Simulation summary

Mg2AgGaTe4 (I-42m)
functional: PBEsol
elastic constant C13: 35.49 GPa
elastic constant C33: 52.79 GPa
elastic constant C44: 17.82 GPa
Poisson's ratio (Hill): 0.351
vL (polycrystal): 3.517 km s⁻¹
polycrystalline transverse sound velocity: 1.685 km s⁻¹

YNb₂Ru₃ (P4/mmm)
functional: HSE12
DOS near EF (about ±0.2 eV): 0.514 states/eV per atom

Cs₂H₄AsPO₈ (C2)
functional: MACE-MPA-0 (machine-learned potential)
ΔHf: -1.8 eV per atom

LuScZnIn (I4/mmm), -1.5% biaxial strain in the (110) plane
functional: PBEsol
DOS near EF (about ±0.2 eV): 0.704 states/eV per atom
strain-induced change in total energy: 2.298 meV per atom
average in-plane normal stress (+ tensile, − compressive): -1.264 GPa

KScZr₂N₄ (R3̄m)
functional: PBEsol
magnetization M: 0.0 μ_B/atom

β-indium(II) selenide
functional: r2SCAN+rVV10
calculated bandgap: 0.8 eV
lab value: band gap 1.27 eV (300 K, optical absorption)

Ba₂Sb₂As (Immm)
functional: r2SCAN+rVV10
remark: metallic, and in good metals electrons carry most of the heat
bulk-to-shear modulus ratio: 1.91
longitudinal sound velocity: 3.49 km s⁻¹
transverse speed of sound: 1.94 km s⁻¹
mean sound velocity vm: 2.16 km s⁻¹
Debye temperature: 199 K
minimal lattice thermal conductivity (k_min): 0.39 W/(m K)

CaZn₃SeTe₃ (R3m), -0.8% biaxial strain in the (0001) plane
functional: r2SCAN
cell parameter a: 4.348 angstrom
lattice parameter c: 43.93 angstrom
density: 4.835 g/cm3
avg. NN distance rNN: 2.617 angstrom
shortest Zn nearest-neighbour distance: 2.463 angstrom
longest center-to-vertex distance in the Zn coordination polyhedron: 2.669 angstrom